Within r2SCAN meta-GGA, Y2ZrP3 (I4/mmm) (-1% biaxial strain in the (001) plane) (remark: without LO-TO splitting) is found to have an ω_max(Γ) of 331 cm-1.

Na3AlF6 (I4/mmm) was studied in PET-MAD-S 1.6 (machine-learned potential) (remark: without LO-TO splitting), where its ω_max(Γ) equals 619 cm-1. Experiment gives Na3AlF6 (P21/c) a highest zone-centre phonon of 608 cm⁻¹ (powder, 295 K, ATR infrared).

Ge1 Mn2 (P63/mmc) (+3% shear strain between [0001] and [11-20]) was studied in MACE-MPA-0 (machine-learned potential) (remark: without LO-TO splitting), where its ω_max(Γ) equals 249 cm-1.

C2H6N10O2 (P-1) (at 2 GPa) was studied in HSE06+D3(BJ) (remark: without LO-TO splitting), where its ω_max(Γ) equals 3086 cm-1.

Within PET-OMat-S (machine-learned potential), Hg1 Ni1 Rh1 Sc1 (F-43m) (remark: without LO-TO splitting) is found to have an ω_max(Γ) of 201 cm-1.

Within PET-MAD-S 1.6+D3(BJ) (machine-learned potential), Cs2AgRhF6 (Fm-3m) (remark: without LO-TO splitting) is found to have an ω_max(Γ) of 488 cm-1.

B9 Cs4 S9 (P-1) was studied in r2SCAN meta-GGA (remark: without LO-TO splitting), where its ω_max(Γ) equals 1013 cm-1.

Within r2SCAN meta-GGA, Al10 V1 (Fd-3m) (remark: without LO-TO splitting) is found to have an ω_max(Γ) of 440 cm-1.

Co1 In1 Sc3 (P63/mmc) was studied in DFT (PBEsol) (remark: without LO-TO splitting), where its ω_max(Γ) equals 314 cm-1.

Within r2SCAN meta-GGA, Fe2 S1 Se3 (Pm) (remark: without LO-TO splitting) is found to have an ω_max(Γ) of 369 cm-1.

Al1 Ga1 Mg1 Se1 Te3 (P1) was studied in r²SCAN+rVV10 (remark: without LO-TO splitting), where its ω_max(Γ) equals 341 cm-1.

Al1 Mo3 O14 Sr6 (C2) was studied in r²SCAN+U (remark: without LO-TO splitting), where its ω_max(Γ) equals 774 cm-1.